First-principles data

According to r2SCAN meta-GGA, strontium gallium protactinium oxide (Sr₂GaPaO₆) in P2₁/c has a field gradient Vzz (Sr) of -4.37 ×10²¹ V/m², a field gradient's asymmetry (Sr) of 0.56, a quadrupole coupling size (Sr) of 32.3 MHz, a highest NQR line (Sr) of 5.23 MHz, a field gradient Vzz (Ga) of 0.32 ×10²¹ V/m² and a field gradient's asymmetry (Ga) of 0.67.
At the r2SCAN meta-GGA level, the Ba-Mg-Zn compound Ba₃Mg₃Zn₈ in Immm shows a permittivity at 633 nm (ε1) of -14 and a permittivity at 633 nm (ε2) of 18.
At the r2SCAN meta-GGA level, BaSr4O5 in C2/m (at 300 K) shows a cubic forces at classical thermal displacements percent of harmonic of 16, a four phonon percent of heat carrying phonons scattering of 8 and a tunnelling percent of conductivity of 9.
At the r2SCAN meta-GGA level, the Ba-Pt-Zn compound Ba₅Pt₅Zn₂ in C2/m shows a unscreened plasma energy of free electrons of 2.13 eV, a least unscreened plasma energy over polarisations of 1.63 eV, a lowest plasmon of 22.19 eV, a sunlight absorbed by an opaque piece of 54 %, a daylight through a 10 nm film of 37 % and a width of hyperbolic range of 0.00 eV.
Measurements on LuBO3 (R-3c) find a volume of 11.31 Å³/atom (diffraction). At the HSE06 hybrid DFT level, β-LuBO₃ shows a volume of 11 Å³ per atom.
According to TASK, AgCo4 in I4/m has a density of states within about 0.2 eV of the Fermi level of 0.770 states/eV per atom, a spin polarisation near the Fermi level of -71.49 % and a largest spin moment on one atom of 1.919 μB.
At the r2SCAN meta-GGA level, nickel platinum oxide (NiPt₂O₆) in P-31m shows a states at Fermi level with spin-orbit coupling of 0.54 per eV per atom and a cohesive energy with spin-orbit coupling of 4.17 eV/atom.
According to r2SCAN meta-GGA, Sc3Zr3MnTe2 in P-62m has a quadrupole coupling size (Zr) of 13.2 MHz, a highest NQR line (Zr) of 3.73 MHz, a field gradient Vzz (Mn) of -1.23 ×10²¹ V/m², a field gradient's asymmetry (Mn) of 0.00, a quadrupole coupling size (Mn) of 9.85 MHz and a highest NQR line (Mn) of 2.96 MHz.
According to r2SCAN meta-GGA, Ti4Ni15Sb in P4/mmm has an absorption of a small sphere in water (400 to 700 nm) of 8.6 μm²/μm³ and an absorption of a small sphere in water (700 to 1350 nm) of 2.1 μm²/μm³.
At the r2SCAN+rVV10 level, Ge₂As₂Se₅ in P-3m1 shows a nearest neighbours (As–Se) of 2.63 Å and a nearest neighbours (Ge–Se) of 2.75 Å.
At the r2SCAN meta-GGA level, type-IV clathrate Si in P6/mmm shows a rms displacement along one axis at 0 K (Si) of 0.049 Å.
At the r2SCAN meta-GGA level, strontium scandium oxide (SrSc₄O₆) in Cmcm shows a daylight through a 10 nm film of 85 %, a width of hyperbolic range of 0.69 eV and a mean interband ε2 from 800 to 2500 nm of 8.0.
At the HSE06 hybrid DFT level, zinc manganese tungsten oxide (ZnMnWO₆) in P4₂nm shows a calculated least direct gap of 2.52 eV and a calculated band gap with spin-orbit coupling of 2.52 eV.
At the r2SCAN meta-GGA level, the Rh-Zn-Al compound Rh₂ZnAl in Fm-3m shows an interband ε2 (3 eV) of 11 and an interband ε2 (5 eV) of 3.7.
According to r2SCAN meta-GGA, the La-Pt-Bi compound La₃Pt₈Bi in R3m has a permittivity at 633 nm (ε1) of 7.6 and a permittivity at 633 nm (ε2) of 24.
According to r2SCAN meta-GGA, MnPd7Sb2As2 in I4/mmm has a states at Fermi level with spin-orbit coupling of 0.38 per eV per atom.
At the r2SCAN meta-GGA level, Sn₂ZnPt₂RhY₃ in Amm2 shows a mean Bader basin volume (Y) of 15.0 Å³, a mean Bader basin volume (Rh) of 22.0 Å³, a mean Bader basin volume (Pt) of 28.1 Å³, a mean Bader basin volume (Zn) of 17.3 Å³ and a mean Bader basin volume (Sn) of 23.0 Å³.
According to HSE06 hybrid DFT, alpha-AgF₂(100) surface (half a layer of Ag termination above F, from the bulk band edges) has a surface ionization energy of 8.5 eV.
According to rev-vdW-DF2, titanium tungsten boride (Ti₂WB₂) in P4/mbm has a density of states within about 0.2 eV of the Fermi level of 0.428 states/eV per atom.
At the r2SCAN with HSE06 band edges level, Li_Mg in ordered Mg₀.₂₅Zn₀.₇₅S in P-43m (Δμ at the growth limit of lowest defect ΔHf) shows a formation energy with Fermi level in mid gap of -0.08 eV.
At the HSE06 + spin-orbit coupling level, the interface of CdMgS (75% Cd) with MgSSe (93.75% Se) on InP(001) shows an electron barrier from the first layer into the second of 0.946 eV, a hole barrier from the first layer into the second of 0.0619 eV, a calculated first layer's gap of 2.54 eV and a calculated second layer's gap of 3.54 eV.
According to HSE06 hybrid DFT, V₂Nb₂Zr₃HfN₈ in P1 has a volume of 11 Å³ per atom.
According to r2SCAN+rVV10 with HSE06 band edges, a cubic TiRe (100) contact to tetragonal Ba₂OTe (001) (remark: this method failed a lab check: a barrier's change between two metals on one substrate) has an electron barrier of 0.313 eV and a hole barrier of 2.10 eV.
At the r2SCAN+rVV10 level, a tetragonal CaO₂ (001)/tetragonal ThCl₄ (101) junction shows a work of separation of 0.243 J/m², a shortest distance across of 2.84 Å and an interface dipole of -0.324 eV.